{"compound": "ScRhIrAl", "space_group": "F-43m", "method": "r2SCAN", "bulk elastic modulus [GPa]": 196}
{"compound": "RbUO₃Br", "space_group": "P2₁/m, no. 11", "method": "r2SCAN", "calculated Eg^dir [eV]": 2.11, "calculated band gap in the presence of spin-orbit coupling [eV]": 1.63}
{"compound": "Ni₂O₃", "space_group": "R-3c, no. 167", "system": "(10-14) facet", "method": "r2SCAN", "electron work function [eV]": 6.45}
{"compound": "InP", "system": "missing indium atom complexed with magnesium on the indium site", "method": "r2SCAN", "remark": "Mg_In–v_In can rearrange into a lower defect; v_In can rearrange into a lower defect", "complex binding energy for (Mg_{In}–V_{In}) (q = -3) from Mg_{In} (q = -1) + V_{In} (q = -2) (energy cost of separating the pair) [eV]": -0.36}
{"compound": "Rh3PtAl4", "space_group": "Pmmm", "system": "at 3 GPa", "method": "PBEsol", "mean atomic volume [Å^3/atom]": 13.3}
{"compound": "Cu6MnWSe8", "space_group": "P-4m2", "system": "Bi substituting for Se (next to 3 Cu and 1 Mn), 1 in 16", "method": "HSE06", "remark": "doubtful", "calculated widest gap in the density of states around EF [eV]": 0.256, "calculated electronic gap between occupied and empty levels [eV]": 0.256, "net μ_spin per cell [μB]": 5, "maximum atom-resolved spin moment [μB]": 3.984}
{"compound": "KNaUF6", "space_group": "P-3", "method": "r2SCAN+U", "mean atomic volume [Å^3/atom]": 14.5}
{"compound": "VHCl₄", "space_group": "C2/c, no. 15", "method": "r2SCAN+U+rVV10", "EFG tensor eigenvalue Vzz for V [×10²¹ V/m²]": -8.99, "asymmetry parameter of the electric field gradient at V": 0.04, "V quadrupolar coupling magnitude [MHz]": 11.3, "position of the highest-frequency peak in the vanadium NQR spectrum [MHz]": 2.42, "EFG tensor eigenvalue Vzz for H [×10²¹ V/m²]": 0.53, "asymmetry parameter of the electric field gradient at H": 0.05}
{"compound": "SnSe₂", "space_group": "R-3m, no. 166", "system": "(0001) facet, Se-terminated, with Sn beneath, from the bulk band edges", "method": "HSE06", "surface ionisation energy [eV]": 6.48}
{"compound": "Ca₂WO₅", "space_group": "P2₁/c, no. 14", "system": "hole carriers", "method": "r2SCAN with spin–orbit coupling", "remark": "The holes are so heavy that they may hop rather than move in bands, which the calculation assumes", "S (600 K, doping 1e+18 cm⁻³) [uV/K]": 798, "S (600 K, doping 1e+19 cm⁻³) [uV/K]": 599, "S (600 K, doping 1e+20 cm⁻³) [uV/K]": 401, "S (600 K, doping 1e+21 cm⁻³) [uV/K]": 207}
{"compound": "MoRuNiAl", "space_group": "F-43m, no. 216", "system": "in the TiRuNiAl lattice", "method": "WC", "total magnetic moment per atom [Bohr magnetons per atom]": 0.17}
{"compound": "ZnC₂S₂O₆F₆", "space_group": "R-3, no. 148", "method": "r2SCAN+rVV10", "O quadrupolar coupling magnitude [MHz]": 7.97, "position of the highest-frequency peak in the oxygen NQR spectrum [MHz]": 2.37, "EFG tensor eigenvalue Vzz for F [×10²¹ V/m²]": 27.7, "asymmetry parameter of the electric field gradient at F": 0.02}
{"compound": "LaMn₂AmO₆", "space_group": "Pmc2₁, no. 26", "method": "r2SCAN+U", "hole effective mass along [001] [m_0]": 17, "effective mass of holes in the b direction [m_0]": 32, "hole eff. mass (a direction) [m_0]": 32}
{"compound": "CsKSnS₃", "space_group": "C2/m, no. 12", "method": "r2SCAN+rVV10", "electron band mass [m_0]": 0.95}
{"compound": "BaAl₂O₄", "space_group": "Pnma, no. 62", "measured": "BaAl2O4 (P63): optical gap = 6.5 eV (roughly, at 10 K, by ultraviolet excitation spectroscopy, on a powder)", "method": "r2SCAN", "electronic band gap at the r2SCAN level without SOC [eV]": 3.47}
{"compound": "Rb₂PdF₆", "space_group": "Fm-3m, no. 225", "system": "interstitial fluorine, under the most favorable growth conditions for the defect", "method": "r2SCAN with HSE06 band edges", "ΔHf (EF = E_VBM + Eg/2) [eV]": 1.89}